DFT results

When the 121Sb Mössbauer spectrum of Ge2Sb2Te5 (#8) is calculated with r2SCAN+rVV10, the site-averaged isomer shift δ_IS (rel. to InSb) is -5.44 mm/s.
We ran DFT (PBEsol) on Hf5ZrGa2N2 (#38) and found that its softest optical mode frequency at q = 0 (negative if unstable) is 88.20 cm^-1.
When Fm-3m Pt(111) on P63/mmc ZrNi3(10-10) is calculated with r2SCAN+rVV10, the separation work is 4.69 J m-2, the shortest interfacial contact distance is 2.39 Å and the ΔΦ (Pt relative to ZrNi3) is 0.897 eV.
When RuO2(110) [P42/mnm] on top of NiSb2(101) [Pnnm] is calculated with r2SCAN+rVV10, the separation work is 1.39 J m-2, the shortest interfacial contact distance is 1.95 Å and the ΔΦ (RuO2 relative to NiSb2) is 0.777 eV.
When ZnFeF5 (P-1) is calculated with r2SCAN+U shifted to the HSE06 gap, the absorption threshold for vertical transitions at α = 1 μm⁻¹ is 4.70 eV, the calculated optical absorption onset relative to E_g is 0.10 eV, the absorption threshold for vertical transitions at α = 10 μm⁻¹ is 5.91 eV, the optical absorption coefficient for vertical transitions at a wavelength of 589 nm is 0.00 per μm and the limiting efficiency of a 0.5-micrometre-thick solar cell based on the direct absorption spectrum is 0.0 %.
When ordered Ga0.5Al0.5O (#166) is calculated with HSE06 with spin–orbit coupling, the Seebeck coefficient α at 300 K without doping is 189 μV K⁻¹, the Seebeck coefficient α at 600 K without doping is 98 μV K⁻¹ and the Seebeck coefficient α at 900 K without doping is 57 μV K⁻¹.
We ran r2SCAN+U on CsSrFe3O6 (Pca21) and found that its bulk modulus K is 59 GPa.
When YFe3(BO3)4 (#152) is calculated with r2SCAN+U, the Pugh's ductility index (B/G) is 2.38, the longitudinal sound velocity is 7.89 km s⁻¹, the transverse speed of sound is 4.09 km s⁻¹, the mean sound velocity v_m is 4.58 km s⁻¹, the θ_Debye is 635 K and the minimum lattice contribution to the thermal conductivity is 1.9 W/(m·K).
We ran DFT (PBEsol) on MgZnPb2As4 (#82) (uniaxial [100] strain of +2.4%, laterally clamped) and found that its softest optical mode frequency at q = 0 (negative if unstable) is 45.25 cm^-1.
When Mn22GaB6 (#216) is calculated with r2SCAN+DMFT at 600 K with a fixed double counting, the percentage of magnetic-ion-derived states at the poorer edge of the DMFT gap E_g, reported as 0 if E_g is zero or set by a wide band is 0.00 %.
We ran MACE-MPA-0 (machine-learned potential) on MnGaGe (P4/nmm) and found that its softest optical mode frequency at q = 0 (negative if unstable) is 96.90 cm^-1.
When WMo2S5Te (#8) is calculated with rVV10, the E_form is -0.8 eV atom⁻¹.
When Mo3Pt5 (#65) is calculated with MEAM (force field) (remark: doubtful: it relaxed to a cell whose proportions differ from the given one's by over 8%), the V/N is 15 Å³ per atom.
When Zn3B7O13Cl (F-43c) is calculated with r2SCAN meta-GGA, the density ρ is 3.93 g/cc.
When Ti2NbVO8F2 (#8) is calculated with PET-OMAD-S (machine-learned potential), the softest optical mode frequency at q = 0 (negative if unstable) is -35.31 cm^-1.
We ran r2SCAN meta-GGA on Mg2TiGa (#123) and found that its total magnetic moment per atom is 0.0 μ_B/atom.
We ran r2SCAN+rVV10 and r2SCAN on K3AsS3 (#198) (remark: signs depend on the cell's orientation) and found that its piezoelectric strain tensor component d14 is 1.3 pC/N.
We ran DD-RSH-CAM on V on Ca's site in CaF2 (Fm-3m) and found that its (2+/3+) thermodynamic transition level below the conduction band edge is 11.37 eV, its (+/2+) thermodynamic transition level above the valence band edge is 3.92 eV, its (+/2+) thermodynamic transition level below the conduction band edge is 9.42 eV, its (0/+) thermodynamic transition level above the valence band edge is 7.90 eV and its (0/+) thermodynamic transition level below the conduction band edge is 5.44 eV.
We ran r2SCAN meta-GGA on La2Cu2O5 (#84) and found that its m_e* (DOS) is 7.5 m_e, its conduction-band effective DOS at 300 K is 5.1e+20 cm^-3, its separation between the lowest conduction band and the next one of the same spin is 0.10 eV, its hole eff. mass is 16 m_e, its hole density-of-states effective mass is 12 m_e and its valence-band effective DOS at 300 K is 1.1e+21 cm^-3.
We ran r2SCAN meta-GGA on gamma-Ca2SiO4 (Pnma) and found that its E_form is -3.3 eV atom⁻¹. As measured, Ca2SiO4 (Pnma) has a formation enthalpy of -2316 kJ/mol, or -3.429 eV/atom (powder, 298 K, high-temperature oxide melt solution calorimetry).
When K2GeBr4 (#139) is calculated with DFT (PBEsol), the E_form is -1.4 eV atom⁻¹.
When Na3As (#194) is calculated with r2SCAN with spin–orbit coupling (remark: The undoped crystal's own electrons and holes change the coefficient by 10 μV/K or more up to 10¹⁸ per cm³ at 600 K and up to 10¹⁹ at 900 K, and the second set's often at heavier doping and lower temperature too. Those values, of which some even have their sign reversed, hang on the gap, and on giving electrons and holes the same relaxation time. r2SCAN usually makes a gap too narrow. HSE06 gives these bands a gap of 0.66 eV), the Seebeck coefficient α at 600 K without doping is -441 μV K⁻¹ and the Seebeck coefficient α at 900 K without doping is -288 μV K⁻¹.
We ran r2SCAN meta-GGA on a (0 0 1)-oriented MnCo2 surface (#139) and found that its surface energy per unit area is 2.3 J m-2.
We ran HSE06 hybrid DFT on LuAu2 (#191) (uniaxially strained by +1.2% along [0001]) and found that its V/N is 21 Å³ per atom.